Computed values

- hexagonal elpasolite Cs₂NaAlF₆ (R-3m, rhombohedral): r2SCAN, of the electrons alone, at long wavelengths birefringence 0.008, refractive index 1.480
- SmSI-type HfNCl: r2SCAN+rVV10 formation energy -2.2 eV/atom
- Ca₃Pd₂Zn₄Ga₅ (Immm, orthorhombic): a learned potential, Reuss's bound at 300 K, on a structure that the potential relaxed and DFT didn't Reuss bulk modulus at 300 K by a learned potential 61.8 GPa
- SrMgSi (Pnma, orthorhombic): r2SCAN volume 25 Å³/atom
- LiTi₅Sb₃ (P6₃/mcm, hexagonal): r2SCAN density 6.30 g/cm³, energy above competing phases 102 meV/atom, cohesive energy 4.10 eV/atom, states at Fermi level 0.47 per eV per atom
- Th₃Ge₂Se₂ (Fdd2, orthorhombic): r2SCAN+rVV10 formation energy -1.4 eV/atom
- Ru2PtNi (P-6m2): PBEsol lattice constant a 2.686 Å, lattice constant c 8.427 Å, density 14.38 g/cm³, mean distance to the nearest neighbour 2.563 Å
- AuAsO₂ (R-3m, rhombohedral): PBE hole mass (harmonic mean over directions) 1.422 m_e
- ScRuSb (I4/mmm, tetragonal): PBEsol magnetic moment 0.0 μB/atom
- CsK2CuO2 (I4/mmm): HSE06 calculated least direct gap 3.05 eV
- BaBi₂Sb (P4/mmm, tetragonal): r2SCAN density 8.49 g/cm³, energy above competing phases 131 meV/atom, cohesive energy 2.79 eV/atom, states at Fermi level 0.51 per eV per atom
- beta-cristobalite SiO2 (I-42d): AM05 volume 16 Å³/atom [measured: SiO2 (P3221): volume 12.56 Å³/atom (diffraction)]
- Nb4BPTe2 (P-3m1), +1.5% biaxial strain in the (0001) plane, other dimensions held: PET-OMat-S (machine-learned potential) energy relative to the unstrained cell 7.726 meV/atom, mean in-plane stress, positive in tension 4.408 GPa
- cubic Rb₂Se: PET-OMat-S+D3(BJ) (machine-learned potential) volume 43 Å³/atom [measured: volume 42.97 Å³/atom (diffraction)]
- CaCoC (P4₂/mmc, tetragonal): r2SCAN density 3.77 g/cm³, cohesive energy 4.73 eV/atom, states at Fermi level 0.026 per eV per atom
- Rb₂TlSbI₆ (I4/m, tetragonal): r2SCAN+rVV10 electron effective mass 0.19 m_e
- CsHoF₄ (C2/m, monoclinic): r2SCAN+rVV10 shear modulus 14 GPa, Young's modulus 38 GPa
- MgAl₂H₈, neutral vacancy on the Al sublattice in a sheet, supercell of 44 atoms: SCAN (remark: doubtful) electron affinity 4.1 eV
- Ti₃ZrNb₂N₆ (P3m1, trigonal): WC calculated band gap 0.0 eV
- RhRuTcO₆ (P4₂nm, tetragonal): r2SCAN largest atomic moment 1.10 μB, magnetisation 0.00 T, size of the spin polarisation at Fermi level 78 %
- VSe (P6₃/mmc, hexagonal): r2SCAN density 5.86 g/cm³, cohesive energy 4.66 eV/atom
- YCo₂Si₂ (I4/mmm, tetragonal): PET-OMAD-S (machine-learned potential) (remark: without LO-TO splitting) highest zone-center phonon 415 cm-1
- orthorhombic SiS₂: r2SCAN+rVV10 calculated smallest direct gap 3.446 eV
- RuPSe (P2₁/c, monoclinic): DD-r2SCANH with spin-orbit coupling excess of the least direct gap over the band gap by DD-r2SCANH 0.15 eV